DFT results

When tantalum cobalt germanide (Ta<sub>3</sub>Co<sub>4</sub>Ge<sub>4</sub>) (space group Immm) is calculated with DFT (PBEsol), the volume is 13.6 Å³ per atom.

When Rb5NaO2Te (space group P4/mmm) is calculated with HSE06 hybrid DFT, the volume is 35.8 Å³ per atom.

In the lab, U4Al7Si5 (I4/mmm) shows a volume of 18.30 Å³/atom (293 K, diffraction). We ran r2SCAN meta-GGA on uranium aluminum silicide (U<sub>4</sub>Al<sub>7</sub>Si<sub>5</sub>) (space group I4/mmm) and found that its volume is 18.3 Å³ per atom.

When HfTiSi<sub>2</sub>O<sub>8</sub> (space group I-4m2) is calculated with r2SCAN meta-GGA, the volume is 10.3 Å³ per atom.

We ran r2SCAN+rVV10 on palladium iridium selenide (Pd<sub>2</sub>IrSe<sub>6</sub>) (space group C2/m) and found that its volume is 19.9 Å³ per atom.

Experiment gives Pr2O3 (P321) a volume of 15.40 Å³/atom (diffraction). We ran PET-OMat (a learned potential that was trained on PBE), at its own relaxed structure and not DFT's on hexagonal Pr<sub>2</sub>O<sub>3</sub> and found that its volume is 16.1 Å³ per atom.

In the lab, Ba3Ta2Se9 (P21/c) shows a volume of 28.37 Å³/atom (273 K, diffraction). We ran HSE06 hybrid DFT on barium tantalum selenide (Ba<sub>3</sub>Ta<sub>2</sub>Se<sub>9</sub>) (space group P2<sub>1</sub>/c) and found that its volume is 29.4 Å³ per atom.

We ran r2SCAN meta-GGA on NaLa<sub>2</sub>TaS<sub>4</sub>O<sub>2</sub> (space group P1) and found that its volume is 21.5 Å³ per atom.

We ran DFT (PBEsol) on SnB2VO6 (space group R-3) (-2.4% uniaxial strain along [0001]) and found that its volume is 10.6 Å³ per atom.

We ran r2SCAN meta-GGA on Nb2VCo9 (space group P4/mmm) and found that its volume is 11.6 Å³ per atom.

As measured, unstrained WO3 (P4/ncc) has a volume of 13.74 Å³/atom (diffraction). When tetragonal WO<sub>3</sub> (space group P4/ncc) (-2% equibiaxial strain in (001)) is calculated with HISS, the volume is 13.1 Å³ per atom.

Experiment gives MoO3 (Pnma) a volume of 12.68 Å³/atom (diffraction). When epsilon-MoO<sub>3</sub> is calculated with r2SCAN+rVV10, the volume is 12.3 Å³ per atom.

When Sc<sub>3</sub>NiZn<sub>2</sub> intermetallic (space group Cmmm) is calculated with r2SCAN meta-GGA, the volume is 17.4 Å³ per atom.

When tin carbide (SnC) (space group P6<sub>3</sub>mc) (uniaxial strain ∥ [11-20]: +1.6%) is calculated with DFT-LDA, the volume is 16.0 Å³ per atom.

Measurements on Al2Si2O5(OH)4 (Cc) find a volume of 9.68 Å³/atom (diffraction). We ran r2SCAN+rVV10 on Al2Si2O5(OH)4 (space group Cc) and found that its volume is 9.5 Å³ per atom.

When titanium vanadium oxide (TiV<sub>2</sub>O<sub>4</sub>) (space group Fmm2) is calculated with r2SCAN+U, the volume is 10.5 Å³ per atom.